{"formula": "Al1 Ni6 Se2", "sg": "No. 119", "case": "non-spin-polarized", "xc": "DFT (PBE)", "heat of formation [eV per atom]": -0.29}
{"formula": "Ag1 Br6 Cs2 Na1", "sg": "No. 87", "xc": "r2SCAN+rVV10", "heat of formation [eV per atom]": -1.26}
{"formula": "C1 Mo2 N1 Ta2", "sg": "No. 119", "xc": "r2SCAN meta-GGA", "heat of formation [eV per atom]": -0.49}
{"formula": "C2 Ca1 Cr1", "sg": "No. 194", "xc": "DFT (PBE)", "heat of formation [eV per atom]": 0.00}
{"formula": "Mg4Mn2HfO8", "sg": "I4/mmm", "xc": "r2SCAN+U", "heat of formation [eV per atom]": -2.81}
{"formula": "Bi3 Mg6 Sb1", "sg": "No. 8", "xc": "LAK", "remark": "doubtful: it includes the strain energy of another functional's geometry", "heat of formation [eV per atom]": -0.15}
{"formula": "Ni2 O8 Pt3", "sg": "No. 166", "xc": "r2SCAN meta-GGA", "heat of formation [eV per atom]": -0.74}
{"formula": "TlPb₂CmTe₄", "sg": "No. 139", "xc": "r2SCAN meta-GGA", "heat of formation [eV per atom]": -0.80}
{"formula": "B3 Lu1 O6", "sg": "No. 146", "xc": "r2SCAN meta-GGA", "heat of formation [eV per atom]": -2.84}
{"formula": "orthorhombic strontium uranate", "xc": "r2SCAN+rVV10", "heat of formation [eV per atom]": -3.46, "measured": "formation enthalpy -1988.4 kJ/mol (β, 298 K, solution calorimetry)"}
{"formula": "lanthanum hydroxide", "sg": "No. 44", "xc": "r2SCAN+D4", "heat of formation [eV per atom]": -1.99, "measured": "La(OH)3 (P63/m): formation enthalpy -1410 kJ/mol (298.15 K)"}
{"formula": "rock-salt SiC", "sg": "Fm-3m", "xc": "DFT (PBE)", "heat of formation [eV per atom]": 0.48, "measured": "SiC (cubic, beta, F-43m): formation enthalpy -65.3 kJ/mol, or -0.338 eV/atom (298.15 K)"}
{"formula": "willemite-II silicon nitride", "xc": "DFT (PBE)", "remark": "doubtful: it includes the strain energy of another functional's geometry", "heat of formation [eV per atom]": -1.00, "measured": "Si3N4 (P63): formation enthalpy -828 kJ/mol (powder, 298.15 K, fluorine combustion calorimetry)"}
{"formula": "O7 P1 V1 Zr1", "sg": "No. 147", "xc": "DFT (PBEsol)", "heat of formation [eV per atom]": -2.72}
{"formula": "Cu1 Na1 S1", "sg": "No. 194", "xc": "HSEsol", "heat of formation [eV per atom]": -0.81}
{"formula": "Ga1 Nb5 Sn3", "sg": "No. 193", "xc": "r2SCAN meta-GGA", "heat of formation [eV per atom]": -0.26}
{"formula": "Cu1 Ga3 S5", "sg": "No. 5", "xc": "r2SCAN meta-GGA", "heat of formation [eV per atom]": -0.77}
{"formula": "Re2B", "sg": "I4/mcm", "xc": "DFT (PBE)", "heat of formation [eV per atom]": -0.17}
{"formula": "Ba2 Bi1 F4", "sg": "No. 160", "xc": "r2SCAN+rVV10", "heat of formation [eV per atom]": -3.56}
{"formula": "ordered Zr₃Sn₀.₅Si₀.₅", "sg": "No. 200", "xc": "r2SCAN meta-GGA", "heat of formation [eV per atom]": -0.36}
{"formula": "NaLi2Bi", "sg": "Fm-3m", "xc": "r2SCAN+rVV10", "heat of formation [eV per atom]": -0.60}
{"formula": "Mo2 Si6 W1", "sg": "No. 21", "xc": "PW91", "remark": "doubtful: it includes the strain energy of another functional's geometry", "heat of formation [eV per atom]": -0.35}
{"formula": "Ba1 Na2 O12 P4", "sg": "No. 125", "xc": "r2SCAN meta-GGA", "heat of formation [eV per atom]": -2.56}
{"formula": "Na2W2O7", "sg": "Cmce", "xc": "r2SCAN meta-GGA", "heat of formation [eV per atom]": -2.34, "measured": "formation enthalpy -574.8 kcal/mol (298 K)"}